Experimental results

When K2PtCl6 (Fm-3m, 36 atoms per cell, diffraction) is measured, the cell volume is 896 Å³.
When TbCdF6 (P42/m, 16 atoms per cell, 293 K, diffraction) is measured, the cell volume is 207 Å³.
When Ni3Sn (Fm-3m, Z = 4, diffraction) is measured, the cell volume is 214 Å³.
When Cu (fcc, Fm-3m, 4 atoms per cell, 293 K) is measured, the cell volume is 47 Å³.
Researchers measured PtC2O4N3H8Cl2 (P-1, 40 atoms per cell, 293 K, diffraction) and found that its cell volume is 427 Å³.
Researchers measured Li8SnO6 (R-3, hexagonal axes, Z = 3, X-ray diffraction) and found that its cell volume is 394 Å³.
When Eu2VO4 (I4/mmm, Z = 2, diffraction) is measured, the cell volume is 185 Å³.
Researchers measured Mg3Al2(SiO4)3 (garnet, Ia-3d, 160 atoms per cell) and found that its cell volume is 1500 Å³.
When Rb2CoF6 (Fm-3m, Z = 4, diffraction) is measured, the cell volume is 606 Å³.
When KN3 (I4/mcm, 16 atoms per cell) is measured, the cell volume is 264 Å³.
When Sr3NiRhO6 (K4CdCl6-derived rhombohedral, R-3c, hexagonal axes, Z = 6, ceramic, hexagonal setting, x-ray diffraction) is measured, the cell volume is 881 Å³.
Researchers measured SrTl2O4 (Pnma, 28 atoms per cell, diffraction) and found that its cell volume is 400 Å³.